First-principles data

Crystal & Space group & Case & expt. & Functional & Result \\
\hline
Sr$_3$Ca$_5$ intermetallic & Cmmm, No. 65 & - & - & r2SCAN meta-GGA & average net Bader charge per Sr atom 0.79 e; average net Bader charge per Ca atom -0.48 e \\
Na$_2$Ga$_2$GeS$_6$ & Fdd2, No. 43 & - & volume = 23.31 Å³/atom (293 K, diffraction) & r2SCAN meta-GGA & volume per atom 23.7 Å³/atom \\
Dy$_2$AuAl$_6$Si$_4$ (dysprosium gold aluminum silicide) & R$\bar{3}$m, No. 166 & - & - & r2SCAN meta-GGA & reflectivity (450 nm) 48 %; reflectivity (550 nm) 49 %; reflectivity (633 nm) 51 %; reflectivity (650 nm) 51 % \\
Al$_{11}$O$_{15}$N & P1, No. 1 & hole transport & - & HSE06 + spin-orbit coupling & Seebeck coefficient at 600 K and a carrier concentration of 1e+18 cm⁻³ 748 μV K⁻¹; Seebeck coefficient at 600 K and a carrier concentration of 1e+19 cm⁻³ 550 μV K⁻¹; Seebeck coefficient at 600 K and a carrier concentration of 1e+20 cm⁻³ 351 μV K⁻¹; Seebeck coefficient at 600 K and a carrier concentration of 1e+21 cm⁻³ 151 μV K⁻¹ \\